r²SCAN run on orthorhombic Y-Sc-Al compound YSc₃Al₄ (Pmma) finished: volume = 20 Å³/atom
HSEsol run on monoclinic Cr₂K₃P₃S₁₂ (P2₁/c) (remark: it relaxed far from the starting structure) finished: volume = 27 Å³/atom [experimental value: volume = 26.15 Å³/atom (diffraction)]
GGA-PBEsol run on C15 Cr₂Zr finished: volume = 15 Å³/atom [experimental value: volume = 15.65 Å³/atom (diffraction)]
PET-OMAD-S (machine-learned potential) run on ZnV2Se4 (C2/m), +1.5% biaxial strain in the (001) plane finished: volume = 18 Å³/atom
r²SCAN run on zircon VScO₄ finished: volume = 12 Å³/atom [experimental value: volume = 11.72 Å³/atom (diffraction)]
optB88-vdW run on ZrS2O6 (P-3m1) finished: volume = 15 Å³/atom
OFR2 run on hexagonal yttrium palladium phosphide YPdP (P6₃/mmc), biaxially strained by +2% in the (0001) plane finished: volume = 19 Å³/atom
r²SCAN run on hexagonal osmium zinc boride Os₃Zn₂B₂ (P6₃/mmc) finished: volume = 12 Å³/atom
r²SCAN run on orthorhombic NbSbO₄ (Pnna) finished: volume = 14 Å³/atom [experimental value: NbSbO4 (Pna21): volume = 13.47 Å³/atom (diffraction)]
r2SCAN+rVV10 run on tetragonal Hg₂TeS (I-42d) finished: volume = 30 Å³/atom
r²SCAN run on rhombohedral calcium magnesium sulfide CaMgS₂ (R-3m) finished: volume = 20 Å³/atom
r2SCAN+rVV10 run on SnGe2As4 (I-4) finished: volume = 25 Å³/atom
r²SCAN run on monoclinic Au-Sn-Bi compound Au₂SnBi₂ (P2₁/m) finished: volume = 27 Å³/atom
r2SCAN+rVV10 run on monoclinic C₅H₅ClN₂ (P2₁/c) finished: volume = 11 Å³/atom [experimental value: volume = 11.54 Å³/atom (298 K, diffraction)]
r²SCAN run on orthorhombic La-Hf-Cu compound LaHfCu₁₀ (Pmmm) finished: volume = 14 Å³/atom
r²SCAN run on monoclinic Ba-Pd-Pt compound Ba₃PdPt (C2/m) finished: volume = 39 Å³/atom
PET-MAD-S 1.6+D3(BJ) (machine-learned potential) run on orthorhombic SnZnAsP (I2₁2₁2₁), ε_[100] = +1.2%, uniaxial finished: volume = 24 Å³/atom
r²SCAN run on trigonal silver gallium aluminum oxide Ag₂GaAlO₄ (P-3m1) finished: volume = 12 Å³/atom
PET-OMat-S (machine-learned potential) run on tetragonal lanthanum copper aluminum silicide LaCuAlSi₂ (I4mm) finished: volume = 19 Å³/atom
PET-MAD-S 1.6 (machine-learned potential) run on orthorhombic ZnBeSeTe (Pmm2), ε_[001] = +3.6%, uniaxial finished: volume = 23 Å³/atom
GGA-PBEsol run on tetragonal La-Ni-Ga compound LaNiGa₃ (I4mm), ε_[001] = +0.75%, uniaxial finished: volume = 18 Å³/atom
PET-OMat-S (machine-learned potential) run on rhombohedral bismuth thallium fluoride BiTlF₆ (R-3), biaxially strained by -1.2% in the (10-10) plane finished: volume = 20 Å³/atom
PET-OMat-S (machine-learned potential) run on rhombohedral Ir-Rh compound Ir₄Rh (R-3m) finished: volume = 14 Å³/atom
r2SCAN+rVV10 run on rhombohedral barium gold phosphide Ba₂AuP (R-3m) finished: volume = 36 Å³/atom